First-principles data

Lu2WO6 in C2/c / hybrid DFT (HSE06) / calculated minimum direct band gap 3.94 eV / calculated band gap in the presence of spin-orbit coupling 3.88 eV / calculated SOC-corrected minimum direct gap 3.90 eV
Sc6C in P-31m, no. 162 / MACE-MPA-0 (machine-learned potential) / B0 47 GPa
ScZr2Au6 in C2/m, no. 12, (010) face, 7.7-Å-thick slab / HISS / average DOS within approximately ±0.2 eV of the Fermi level 0.409 states/eV per atom
La3WO7 in P21/m, no. 11 / r²SCAN+U shifted to the HSE06 gap / calculated optical absorption onset relative to Eg 0.93 eV / direct-transition absorption onset at α = 10 × 10⁴ cm⁻¹ 2.80 eV / α_direct at λ = 589 nm 0.063 per μm / photovoltaic efficiency limit of a 0.5 μm film from direct optical transitions 10.6 %
stannite-type Ag2ZnSnS4, vacant sulfur site (VS), under the most favorable growth conditions for the defect / r²SCAN with HSE06 band edges / formation energy at the VBM for charge state 0 1.29 eV
CoRu3 in P-6m2, no. 187, neutral vacant ruthenium site (VRu), 2h site at (1/3, 2/3, 0.25), Ru-rich conditions / DFT (r2SCAN) / defect formation energy (no ionic relaxation) 2.50 eV / total moment difference (final − initial) 0.4 μB
RbSrCO3F in P-6m2, no. 187 / MS0 / mean atomic volume 16.9 Å³/atom; vs experiment: volume = 16.65 Å³/atom (293 K, diffraction)
Ba3Tc2O7 in I4/mmm, no. 139 / DFT (r2SCAN) / total magnetic moment per atom 0.00 μB per atom
Y3Hg4Al2 in C2/m, no. 12 / DFT (r2SCAN) / density 9.023 g/cm³ / mean nearest-neighbour distance 2.811 Å / unit-cell parameter a 10.98 Å / b-axis length 4.679 Å / cell length c 8.884 Å / conventional unit-cell parameter β 115.1 deg
NiMn3Cm4O12 in P-1, no. 2 / r²SCAN+U / shortest Mn–O bond length 1.90 Å / shortest Ni–O bond length 2.03 Å / nearest-neighbour distance d(Cm–O) 2.32 Å
MnFe3P2 in Pmc21 / DFT (r2SCAN) / Mn 3d partial density of states at the Fermi level per eV per Mn atom 0.43 / Fe 3d partial density of states at the Fermi level per eV per Fe atom 0.84 / P 3p partial density of states at the Fermi level per eV per P atom 0.068
TiVCu in Cmmm / hybrid DFT (HSE06) / E_form 0.06 eV per atom
Tl2Sr(SeO4)2 in R-3m, no. 166 / DFT (r2SCAN) / bulk modulus divided by modulus of rigidity 4.14 / longitudinal sound velocity vL 2.83 km s⁻¹ / transverse elastic wave velocity vt 1.21 km s⁻¹ / Debye-averaged speed of sound 1.36 km s⁻¹ / Debye temperature TD 160 K / κL,min 0.45 W m⁻¹ K⁻¹
MgO(100)/Si(100) heterojunction / r²SCAN+rVV10 with HSE06 band edges / band offset VBM(film) − VBM(substrate) -3.72 eV / band offset CBM(film) − CBM(substrate) 1.86 eV
Ca2FeO4 in I41/acd / r²SCAN+U / total magnetic moment per atom 0.57 μB per atom
MgZrTi3S8 in R-3m, no. 166 / DFT (r2SCAN) / calculated energy gap 0.00 eV